Calculated properties

We ran r2SCAN on VNiGa2 (space group P4/mmm) and found that its mean interband ε″ (800–2500 nm) is 32. When CdHgZn3Te5 (space group R3m) is calculated with r2SCAN-L, the m_e* is 0.07 m_0. In experiments on unstrained HfO2 (monoclinic, P21/c), the smallest direct gap is 5.61 eV (powder, 300 K, diffuse reflectance). When monoclinic HfO2 (space group P21/c) (+1.5% shear strain between [010] and [001]) is calculated with HSE06, the calculated minimum direct band gap is 5.774 eV, the hole conductivity effective mass (directional harmonic mean) is 2.417 m_0, the strain energy E_s is 0.846 meV per atom and the shear stress is 1.596 GPa. When C on As's site in AgGa2AsSe2 (space group I-4m2) is calculated with r2SCAN+rVV10 with HSE06 band edges, the acceptor ionization energy (0/1-) is 0.06 eV and the (0/1-) charge transition level below the CBM is 0.86 eV. When monoclinic ordered In0.75Al0.25N (space group Cm, no. 8) (at a temperature of 600 K) is calculated with r2SCAN, the κ_lat is 24 W/(m K), the lattice thermal conductivity without isotope scattering is 24 W/(m K), the κ_ph with boundary scattering for 100 nm grains is 12 W/(m K), the lattice thermal diffusivity α_L is 8.8 mm²/s, the C_V is 2.69 MJ/(m³ K) and the heat-capacity-weighted anharmonic linewidth-to-frequency ratio in percent is 0.97. When hexagonal Mo3Ta4 (space group P6/mmm, no. 191) is calculated with PBEsol, the bulk elastic modulus is 232 GPa. We ran r2SCAN+rVV10 on orthorhombic AsCdSbSn (space group I212121, no. 24) (at a temperature of 300 K) and found that its lattice thermal conductivity along the a axis within a single 100 nm grain is 2.2 W/(m K), its intragrain lattice thermal conductivity along b for a grain size of 100 nm is 2.4 W/(m K) and its single-grain lattice thermal conductivity κ_l (c axis, 100 nm grain) is 1.9 W/(m K). When monoclinic HfO7Si2Sn (space group C2, no. 5) is calculated with r2SCAN, the Si 3p electron count per atom (filled states) is 0.9, the occupied Si 3p band center relative to the valence band maximum is -5.86 eV, the O 2p electron count per atom (filled states) is 5.1 and the occupied O 2p band center relative to the valence band maximum is -4.18 eV. We ran r2SCAN with HSE06 band edges on a Se-on-S antisite in trigonal ordered MgSe0.5S0.5 (space group P3m1, no. 156) (remark: Its formation energy is below zero at every Fermi level, so either the crystal takes up this defect in bulk, or a competing phase that would limit it isn't listed) and found that its number of unpaired spins in charge state +1 is 1 and its number of unpaired spins in charge state 0 is 0.00. In the lab, unstrained AlFe (Pm-3m) shows an ordered moment of 0 μB (for Fe). We ran LDA on orthorhombic AlFe (space group Imma, no. 74) (+3% (001) biaxial strain) and found that its average DOS within approximately ±0.2 eV of the Fermi level is 0.843 states/eV per atom, its mean Fermi velocity ⟨v_F⟩ is 2.872 10⁵ m/s, its spin polarisation near the Fermi level is -45.87 % and its largest single-site spin moment (m_max) is 1.911 μ_B. We ran r2SCAN+rVV10 on tetragonal Au3Ba2CuSb4 (space group P-4m2, no. 115) and found that its reflectance (λ = 450 nm) is 49 %, its reflectance (λ = 550 nm) is 46 %, its reflectance (λ = 633 nm) is 45 % and its reflectance (λ = 650 nm) is 44 %. We ran HSEsol on a (110)-oriented surface of tetragonal Ir5Sc4Ti (space group P4/mmm, no. 123) (t_film = 6.5 Å) and found that its average DOS within approximately ±0.2 eV of the Fermi level is 0.399 states/eV per atom. When a Te-on-Bi antisite in monoclinic BiITe (space group P21/m, no. 11) (μ_i fixed by the host's decomposition phases) is calculated with r2SCAN+rVV10 with HSE06 band edges, the formation energy (charge +1, Fermi level at VBM) is 0.90 eV, the formation energy (charge -1, Fermi level at VBM) is 3.17 eV, the formation energy (charge -2, Fermi level at VBM) is 4.73 eV and the formation energy (charge -3, Fermi level at VBM) is 6.24 eV. We ran r2SCAN+rVV10 on orthorhombic Ag2Rb2SnTe4 (space group Fmm2, no. 42) and found that its energy above the convex hull is 0.0 meV per atom, its atomisation energy per atom is 2.99 eV per atom, its calculated density is 5.64 g/cc and its E_form (SOC) is -0.604 eV per atom. When monoclinic N3WYb (space group C2/c, no. 15) is calculated with HSE06, the calculated minimum vertical gap between the valence and conduction bands is 2.90 eV. When cubic Li9NS3 (space group Pm-3m, no. 221) is calculated with HSEsol, the calculated minimum direct band gap is 3.409 eV and the median of the optical transition energies is 7.922 eV. When monoclinic Ca2In3Ir2Zn (space group Cm, no. 8) is calculated with r2SCAN, the C11 is 89.1 GPa, the C12 is 44.4 GPa, the C13 is 42.8 GPa, the C22 is 112 GPa, the C23 is 81.6 GPa and the C33 is 101 GPa. When monoclinic Ba3S13V4 (space group C2/c, no. 15) is calculated with HSE06, the calculated bandgap energy is 1.90 eV. When PdPtBe4 (space group P4/mmm) is calculated with r2SCAN, the calculated bandgap energy is 0.00 eV. When an atomically thin sheet of monoclinic InSbSn2Te5 (space group P21, no. 4) (number of layers: 2) is calculated with r2SCAN+rVV10, the cleavage energy E_cl is 0.60 J m⁻². We ran r2SCAN+rVV10 on orthorhombic Cs2S4ScTl (space group Fddd, no. 70) and found that its energy above the convex hull is 106 meV per atom, its atomisation energy per atom is 3.87 eV per atom, its calculated density is 3.96 g/cc and its E_form (SOC) is -1.320 eV per atom. When orthorhombic La2O7Ti2 (space group Cmc21, no. 36) is calculated with r2SCAN, the α_e is 4.04, the electron-polaron binding energy E_b is 274 meV and the mean polar LO phonon energy is 66 meV. We ran r2SCAN on tetragonal Fe2MnNi (space group I4/mmm, no. 139) and found that its mean atoms-in-molecules (AIM) basin volume for Mn is 11.0 Å^3, its mean atoms-in-molecules (AIM) basin volume for Fe is 11.7 Å^3 and its mean atoms-in-molecules (AIM) basin volume for Ni is 12.6 Å^3. When triclinic C5H9N9O2S (space group P-1, no. 2) is calculated with r2SCAN+rVV10, the bulk elastic modulus is 18 GPa. When monoclinic Ge2IrYb2 (space group C2/m, no. 12) is calculated with r2SCAN, the small-sphere absorption in water over the 400–700 nm range is 17 μm²/μm³ and the small-sphere absorption in water over the 700–1350 nm range is 6.4 μm²/μm³. We ran r2SCAN with HSE06 band edges on O-site N in monoclinic Ag6O20Te4W3 (space group C2/c, no. 15) (8f (0.23, 0.41, 0.45)) and found that its 0–0 transition energy for electron capture starting from charge state 0 is 2.93 eV, its relaxation energy E_rel (electron capture, initial charge 0) is 0.73 eV, its average phonon energy for electron capture in charge state 0 is 57 meV, its classical CC-diagram barrier to nonradiative electron trapping by a defect of charge 0 is 1.68 eV, its peak photon energy emitted if electron capture by the 0 charge state is radiative is 2.21 eV and its full width at half maximum of the emission band at 300 K for electron capture at charge 0 is 0.53 eV. We ran r2SCAN on TaFe4In (space group F-43m) and found that its calculated bandgap energy is 0.00 eV. We ran r2SCAN on a dilute Zn solute in Nb4CuSi (space group P4/mcc) (remark: it replaces Cu; with a chemical potential of -0.03 eV for the replaced atom) and found that its impurity solution energy relative to its pure element is -0.39 eV. We ran r2SCAN on a neutral Ni vacancy in LaNi2Si (space group R-3m) (Ni-rich) and found that its formation energy before geometry optimization is 1.31 eV and its total moment difference (final − initial) is 0.0 μ_B. We ran r2SCAN+SOC on a (001)-oriented surface of monoclinic C3Nb2Ti2 (space group C2/m, no. 12) (t_film = 10.5 Å) (remark: doubtful: it includes the strain energy of another functional's geometry) and found that its E_surf is 2.57 J m⁻². We ran r2SCAN on cubic NiPZn (space group F-43m, no. 216) and found that its density of electronic states at ε_F is 0.42 per eV per atom. When monoclinic Ca2HfO6V (space group P21/c, no. 14) is calculated with r2SCAN+U, the main component V_zz of the EFG tensor at Ca is -2.38 ×10²¹ V/m², the EFG asymmetry (Ca) is 0.19, the modulus of the calcium nuclear quadrupole coupling e²Qq/h is 2.35 MHz, the frequency of the uppermost Ca NQR line is 0.501 MHz, the main component V_zz of the EFG tensor at Hf is 14.3 ×10²¹ V/m² and the EFG asymmetry (Hf) is 0.23.